Calculated properties

| Compound | Symmetry | System | Functional | Result | measured |
|---|---|---|---|---|---|
| L12 ScPt3 (211) surface | Pm-3m, cubic | - | r2SCAN+rVV10 | E_surf 2.59 J/m^2 | - |
| GeSe (germanium monoselenide) | R3m, rhombohedral | - | hybrid DFT (HSE06) | calculated Eg 0.61 eV | GeSe (Pnma): band gap 1.08 eV (powder, optical reflectance) |
| TiRhGa | P-62m | - | DFT (r2SCAN) | ρλ product along the least favorable axis 49.6 ×10⁻¹⁶ Ω m² | - |
| Ti2Ni2GaBi | I-42d | at 300 K | DFT (r2SCAN) | grain-interior phonon thermal conductivity parallel to a at 100 nm grain size 4.8 W/mK; phonon thermal conductivity in the b direction inside one 100 nm grain 4.8 W/mK; κL ∥ c (within one 100 nm grain) 3.9 W/mK | - |